Simulation summary

We ran r²SCAN+rVV10 on Bi5Sb7 [Cm] and found that its calculated Eg is 0.00 eV. When CdHg2MgSe4 [No. 121] is calculated with HSE06, the calculated Eg is 1.13 eV. We ran r2SCAN on O5Sc2Sr2 [No. 123] and found that its calculated Eg is 2.48 eV. We ran optB88-vdW on B2Y3 [No. 166] (on the lattice of Y3C2) and found that its calculated Eg is 0.00 eV. We ran r2SCAN on GeMn2Ti [No. 225] and found that its calculated Eg is 0.00 eV. When Ge2Rh2Sm [No. 139] is calculated with PBEsol+DMFT (remark: 4f levels left out), the calculated Eg is 0.00 eV. When defect chalcopyrite Al2Se4Zn is calculated with r2SCAN, the calculated Eg is 2.87 eV. In the lab, Al2Se4Zn (I-4) shows a band gap of 3.52 eV (13 K, optical energy gap). When Hf3O8Pd [No. 1] is calculated with HSE06, the calculated Eg is 2.89 eV. When LiO8RhS2 [No. 12] is calculated with HSE06, the calculated Eg is 3.37 eV. We ran r2SCAN on ScAl2Ge2 [P-3m1] and found that its calculated Eg is 0.00 eV. When AsAuKRb [No. 11] (-2.25% biaxial strain in the (010) plane) is calculated with HSE06, the calculated Eg is 1.58 eV. When AlCaGaLa [No. 216] (on the lattice of CaMgLaGa) is calculated with vdW-DF-C09, the calculated Eg is 0.00 eV.